{"formula": "AsI6KNa2", "sg": "R3", "case": "Zn on the As site, 1/4 substitution", "xc": "DFT (PBEsol)", "total spin moment per cell [Bohr magnetons]": 1, "largest on-site spin moment [Bohr magnetons]": 0.094}
{"formula": "HfMoN2", "sg": "Pnma", "xc": "DFT (r2SCAN)", "remark": "metallic, and in good metals electrons carry most of the heat", "B/G ratio": 1.76, "longitudinal elastic wave velocity (v_l) [km/s]": 6.82, "speed of sound (transverse waves) [km/s]": 3.88, "mean sound velocity v_m [km/s]": 4.31, "Θ_D [K]": 580, "minimum lattice thermal conductivity κ_min [W/m·K]": 1.7}
{"formula": "ZnAl2O4 spinel", "sg": "Fd-3m", "xc": "PBE0", "B_0 [GPa]": 212, "experimental value": "bulk modulus = 201.7 GPa (normal spinel, high-pressure powder X-ray diffraction)"}
{"formula": "As2O3", "sg": "P2_1", "xc": "r²SCAN+rVV10 and r²SCAN", "elastic tensor component C11 [GPa]": 59.2, "elastic tensor component C12 [GPa]": 15.6, "elastic tensor component C13 [GPa]": 17.7, "elastic tensor component C22 [GPa]": 52.1, "elastic tensor component C23 [GPa]": 4.5, "elastic tensor component C33 [GPa]": 22.1}
{"formula": "S4SnTe", "sg": "P-1", "case": "P-1 configuration, 50% heteroatomic pairs", "xc": "GW (G0W0@r²SCAN)", "computed bandgap energy [eV]": 1.84}
{"formula": "Ag2CaCoF6", "sg": "P2_1/c", "xc": "r²SCAN+U and HSE06", "highest polar LO phonon frequency [cm-1]": 487}
{"formula": "BaMgPtZn2", "sg": "Imm2", "xc": "DFT (r2SCAN)", "spectral position of the reflectivity minimum [nm]": 430, "reflectivity at the dip wavelength [%]": 45}
{"formula": "low-temperature monoclinic BiO4P", "xc": "hybrid DFT (HSE06)", "computed bandgap energy [eV]": 5.33, "experimental value": "band gap = 3.92 eV (powder, diffuse reflectance)"}
{"formula": "ZnWO4", "sg": "P2/c", "case": "+2.4% uniaxial strain along [001], other dimensions held", "xc": "evGW0@r²SCAN", "computed bandgap energy [eV]": 4.87}
{"formula": "SrMg11Ni", "sg": "C2/m", "xc": "DFT (r2SCAN)", "elastic tensor component C11 [GPa]": 66.6, "elastic tensor component C12 [GPa]": 26.1, "elastic tensor component C13 [GPa]": 24.0, "elastic tensor component C22 [GPa]": 64.0, "elastic tensor component C23 [GPa]": 33.3, "elastic tensor component C33 [GPa]": 60.2}
{"formula": "Ge2MnSeTe2", "sg": "I4/mmm", "xc": "DFT (r2SCAN)", "remark": "not the ground state", "formation energy [eV per atom]": -0.23}
{"formula": "CCoNaO7P", "sg": "P2_1", "xc": "r²SCAN+U", "mean Co spin magnetic moment including the spin polarization it induces [Bohr magnetons]": 1}
{"formula": "Rh5Sc2Sn", "sg": "Pbam", "xc": "DFT (r2SCAN)", "unscreened Drude plasma energy [eV]": 3.08, "smallest principal value of unscreened ħω_p [eV]": 2.90, "energy of the lowest plasmon mode [eV]": 11.54, "solar-weighted absorptance of an optically thick sample [%]": 43, "luminous transmittance of a 10 nm thick film [%]": 16, "hyperbolic bandwidth [eV]": 0.00}
{"formula": "Ac2SbTe6Tl3", "sg": "C2/m", "xc": "r²SCAN+rVV10", "formation energy [eV per atom]": -0.94}
{"formula": "Mn2Fe3Pt2Ni", "sg": "Pmm2", "case": "at 6 GPa", "xc": "hybrid DFT (HSE06)", "remark": "not the ground state; doubtful: it relaxed to a cell whose proportions differ from the given one's by over 8%", "atomic volume [Å3/atom]": 13.6}
{"formula": "Ni7Rh", "sg": "Fm-3m", "xc": "DFT (LDA)", "net spin moment [μB per atom]": 0.57}
{"formula": "CeIn4Pt", "sg": "Cmcm", "xc": "DFT (r2SCAN)", "In 5s orbital occupancy per atom": 1.1, "occupied In 5s band center relative to the Fermi level [eV]": -5.75, "In 5p orbital occupancy per atom": 2.0, "occupied In 5p band center relative to the Fermi level [eV]": -3.25}
{"formula": "Fe3Al2Si3", "sg": "P-1", "case": "As on Si's site, site 2i at 0.46 0.59 0.65, in the growth that favours it most", "xc": "r²SCAN with HSE06 band edges", "remark": "further charges may be stable", "formation energy E_f of the defect with charge +1 for a Fermi level at the top of the valence band [eV]": 1.14}
{"formula": "RbTlUBr6", "sg": "P-31c", "xc": "r²SCAN+U", "net spin moment [μB per atom]": 0.22}
{"formula": "AlAs6BGa4", "sg": "P3m1", "case": "biaxial ε_∥ = +2%, (11-20) plane", "xc": "GFN1-xTB (tight binding)", "energy relative to the unstrained structure [meV per atom]": 6.551, "mean in-plane normal stress in the tension-positive convention [GPa]": 2.366}
{"formula": "La2Fe2AlSiC", "sg": "Cm", "xc": "DFT (r2SCAN)", "DOS within ~0.4 eV of E_F [states/eV per atom]": 0.457, "highest zone-center phonon frequency of the computed cell [cm-1]": 827.5, "ΔE_mix vs. C2/m La2Fe2Al2C and C2/m La2Fe2Si2C [meV per atom]": -11.32}
{"formula": "AlAs2B", "sg": "P-4m2", "case": "biaxial ε_∥ = -0.5%, (001) plane", "xc": "AM05", "atomic volume [Å3/atom]": 17.9}
{"formula": "BiF8Hg2K", "sg": "Pmmm", "xc": "DFT (r2SCAN)", "computed smallest direct gap [eV]": 3.32, "computed E_g^SOC [eV]": 2.89}
{"formula": "AlLa2Mg", "sg": "Fm-3m", "xc": "DFT (r2SCAN)", "abs. cross section per particle volume (small sphere in water, 400–700 nm) [μm²/μm³]": 14, "abs. cross section per particle volume (small sphere in water, 700–1350 nm) [μm²/μm³]": 3.9}